First-principles data

MgAu₆Ge (P4/mmm, no. 123) by DFT-r2SCAN → enthalpy of formation -0.11 eV atom⁻¹
CeNpS₄ (P4/mmm, no. 123) by DFT-r2SCAN → electron DOS mass m_de 17 mₑ, 300 K effective density of conduction-band states N_C 1.8e+21 cm⁻³, splitting between the lowest CB and the next like-spin CB 0.00 eV, effective mass of a hole (m*_h) 2.6 mₑ, valence-band density-of-states effective mass 3.9 mₑ, hole effective density of states (Nv) at 300 K 2e+20 cm⁻³
Fm-3m Al(111) on P4/nmm LaOBr(001), fit 2 by r2SCAN+rVV10 → shortest distance across the interface 3.44 Å, interface dipole 0.116 eV
orthorhombic NaTaO₃ (Pnma, no. 62), conduction electrons by r2SCAN + SOC → maximum S²σ/τ at 300 K 23 ×10¹⁰ W/(m K² s), maximum S²σ/τ at 600 K 60 ×10¹⁰ W/(m K² s), maximum S²σ/τ at 900 K 97 ×10¹⁰ W/(m K² s)
AgZn₄Ga (C2/c, no. 15) by DFT-r2SCAN → nearest-neighbour spacing d(Zn–Zn) 2.61 Å, shortest Zn–Ga bond length 2.63 Å, shortest Ag–Zn bond length 2.69 Å
KCuSe (Cmcm, no. 63) by DFT-HSE06 → atomic volume 28.7 A^3/atom [experiment: KCuSe (P63/mmc): volume 24.06 Å³/atom (diffraction)]
black P (Cmce), S on P's site, in the growth that favours it most by r2SCAN+rVV10 with HSE06 band edges → formation energy at the VBM for charge state +1 1.38 eV, formation energy at the VBM for charge state 0 1.39 eV, formation energy at the VBM for charge state -1 1.79 eV
CaAs₂O₆ (C2/c, no. 15) by DFT-r2SCAN → avg. Bader charge (Ca) 1.70 e, avg. Bader charge (As) 2.83 e, avg. Bader charge (O) -1.23 e
IrSbP (P2₁/c, no. 14), conduction electrons by r2SCAN + SOC (remark: The undoped crystal's own electrons and holes change the coefficient by 10 μV/K or more up to 10¹⁸ per cm³ at 900 K, and the second set's often at heavier doping and lower temperature too. Those values hang on the gap, and on giving electrons and holes the same relaxation time. r2SCAN usually makes a gap too narrow. HSE06 gives these bands a gap of 1.39 eV) → S (600 K, doping 1e+18 cm⁻³) -724 uV/K, S (600 K, doping 1e+19 cm⁻³) -526 uV/K, S (600 K, doping 1e+20 cm⁻³) -331 uV/K, S (600 K, doping 1e+21 cm⁻³) -160 uV/K
ordered Rb₀.₅K₀.₅Au₂P (I-4m2, no. 119) by r2SCAN+rVV10 → energy separation ΔE to the next valence band 0.00 eV
Ho₃Fe₆Cu₂Sn₄ (P6₃mc, no. 186) by DFT-PBEsol → ρ 9.39 g/cm³, decomposition energy ΔE_d (compound minus competing phases) 153 meV atom⁻¹, Fermi-level density of states 0.79 per eV per atom
Y3RuIn3Si2 (P-62m) by DFT-r2SCAN → atomic volume 21.7 A^3/atom
ordered Ge₀.₂₅Si₀.₇₅ (P3m1, no. 156), at 8 gigapascals by MVS → calculated minimum vertical band gap 1.593 eV
ordered Mg₀.₈Zn₀.₂S₀.₆Se₀.₄ (R3m, no. 160), -0.5% (0001) biaxial strain by DFT-HSE06 → calculated E_gap 3.27 eV
La₄Cu₃MoO₁₂ (P2₁/m, no. 11), (1 0 0) surface plane, outermost layer O, subsurface Cu, MoO₄ and 2 O, from the bulk band edges by DFT-HSE06 → valence band maximum below the vacuum level 7.36 eV
LaNbO4 (P2/c) by DFT-r2SCAN → highest polar longitudinal optical phonon frequency 825 cm-1
alpha-Al₂O₃ (R-3c, no. 167), hafnium atom occupying an aluminum lattice site complexed with a fluorine atom occupying an oxygen lattice site (Hf_Al–F_O) by PBE0 → charge-state transition level (2+/+) referenced to the VBM 6.37 eV, charge-state transition level (+/0) referenced to the VBM 6.72 eV, charge-state transition level (0/-) referenced to the VBM 7.02 eV, charge-state transition level (-/2-) referenced to the VBM 7.59 eV
ordered Hf₁.₅Zr₁.₅O₅Se (Pc, no. 7) by Slack's formula on r2SCAN+rVV10's elastic constants → Slack-model lattice thermal conductivity κ_L at 300 K 6.3 W/(m K)
Bi₄HgSeS₆ (C2/m, no. 12) by r2SCAN+rVV10 shifted to the HSE06 gap → refractive index (589 nm, 32° from c) 3.92, refractive index at 589 nm in a direction 15° from the a axis 4.43, real part of the refractive index for E ∥ b at 589 nm 4.99
SrSnO₃ (Imma, no. 74), (1 0 1) surface plane, outermost layer O, subsurface Sn₂O₂, from the bulk band edges by DFT-r2SCAN → conduction band minimum below the vacuum level 3.50 eV
CaMgB₁₂ (P4/mmm, no. 123) by DFT-r2SCAN → electric field gradient V_zz at Ca 0.054 ×10²¹ V/m², EFG asymmetry (Ca) 0.00, absolute value of eQV_zz/h at the calcium nucleus 0.053 MHz, highest Ca NQR frequency 0.011 MHz, electric field gradient V_zz at Mg -0.022 ×10²¹ V/m², EFG asymmetry (Mg) 0.00
scheelite-type CaSeO₄ by DD-RSH-CAM with spin-orbit coupling → calculated energy by which the lowest direct gap exceeds the band gap with the DD-RSH-CAM functional 0.03 eV
Sr₄Rh₂ZrO₉ (P321, no. 150) by r2SCAN shifted to the HSE06 gap → direct absorption edge (α = 1 μm⁻¹) 3.92 eV, calculated excess of the optical onset over the energy gap 0.05 eV, direct absorption edge (α = 10 μm⁻¹) 4.18 eV, direct contribution to the absorption coefficient at 589 nm 0.00 per μm, ideal solar cell efficiency for a 0.5 μm thick absorber with direct absorption only 0.1 %
MoSeTe on ZnPS3 by r2SCAN+rVV10 with HSE06 band edges → CBM of the top layer relative to the bottom layer -0.029 eV